Calculated properties

Cd8S5Se2Te (space group P3m1) by PET-OMat-S (machine-learned potential) (remark: without LO-TO splitting) -> highest optical phonon frequency at Γ 276 cm^-1
CdS4Sc2 (space group P-42m) by HSE03 (remark: without LO-TO splitting) -> highest optical phonon frequency at Γ 346 cm^-1
GePt5 (space group Cmmm) by PET-OMat-S (machine-learned potential) (remark: without LO-TO splitting) -> highest optical phonon frequency at Γ 174 cm^-1
CdSeTeZn (space group I212121), at 8 GPa by Stillinger-Weber (force field) (remark: without LO-TO splitting) -> highest optical phonon frequency at Γ 330 cm^-1
BiK2Li4Sb (space group Pmm2), [001] axis strained uniaxially by -1.5% by MACE-MPA-0 (machine-learned potential) (remark: without LO-TO splitting) -> highest optical phonon frequency at Γ 375 cm^-1
Ag2LaSb2Sr (space group P-3m1), cell parameters taken from SrLaPd2Sb2 by DFT-PBEsol (remark: without LO-TO splitting) -> highest optical phonon frequency at Γ 206 cm^-1
zinc-blende CdS, [001] axis strained uniaxially by -2% by DFT-PBEsol (remark: without LO-TO splitting) -> highest optical phonon frequency at Γ 236 cm^-1; vs experiment: CdS (F-43m): highest zone-centre phonon 246 cm⁻¹ (film, 4.1 nm, 100 K, in situ resonant Raman)
SrMn2P2 (space group P-3m1) by HISS (remark: doubtful: it relaxed to a cell whose proportions differ from the given one's by over 8%; without LO-TO splitting) -> highest optical phonon frequency at Γ 284 cm^-1
As2CdPb2 (space group R-3m) by rVV10 (remark: without LO-TO splitting) -> highest optical phonon frequency at Γ 149 cm^-1
LiBaTlSb2 (space group I-4m2) by DFT-PBEsol (remark: without LO-TO splitting) -> highest optical phonon frequency at Γ 233 cm^-1
BaBi2LaPt2 (space group P-3m1), cell parameters taken from BaLaNi2Bi2 by DFT (r2SCAN) (remark: without LO-TO splitting) -> highest optical phonon frequency at Γ 170 cm^-1
Ba3O4Pb (space group Cmmm) by DFT-PBEsol (remark: without LO-TO splitting) -> highest optical phonon frequency at Γ 392 cm^-1
linarite (CuH2O6PbS) by r2SCAN+rVV10 (remark: without LO-TO splitting) -> highest optical phonon frequency at Γ 3566 cm^-1
AlIn3Mg2Y6 (space group I4mm), cell parameters taken from Y6Zn2AlIn3 by DFT-PBEsol (remark: without LO-TO splitting) -> highest optical phonon frequency at Γ 255 cm^-1
BO9Sm3W (space group P63) by DFT (r2SCAN) (remark: without LO-TO splitting) -> highest optical phonon frequency at Γ 1326 cm^-1
Ag2AlGaSe4 (space group I-42m) by optPBE-vdW (remark: without LO-TO splitting) -> highest optical phonon frequency at Γ 347 cm^-1
C6H4ClNO2 (space group P1), at 2 GPa by rVV10 (remark: without LO-TO splitting) -> highest optical phonon frequency at Γ 3151 cm^-1
ordered PbS0.6Se0.4 (space group R-3m), [0001] axis strained uniaxially by -3% by DFT-PBEsol (remark: without LO-TO splitting) -> highest optical phonon frequency at Γ 227 cm^-1
CsRb2Ir3Se6 (space group Cm) by hybrid DFT (HSE06) (remark: without LO-TO splitting) -> highest optical phonon frequency at Γ 227 cm^-1
O6PPbPt (space group P312), cell parameters taken from PtPbAsO6 by DFT-PBEsol (remark: without LO-TO splitting) -> highest optical phonon frequency at Γ 696 cm^-1
Cu4SSe7Sn2Zn2 (space group P1), at 4.5 GPa by DFT-PBEsol (remark: without LO-TO splitting) -> highest optical phonon frequency at Γ 338 cm^-1
glaserite-type HoK3O8V2 by DFT (r2SCAN) (remark: without LO-TO splitting) -> highest optical phonon frequency at Γ 966 cm^-1
BiInF4 (space group C2/c), on the lattice of LuInF4 by DFT (r2SCAN) (remark: without LO-TO splitting) -> highest optical phonon frequency at Γ 481 cm^-1
SrInAlGe2 (space group P3m1) by DFT-PBEsol (remark: without LO-TO splitting) -> highest optical phonon frequency at Γ 262 cm^-1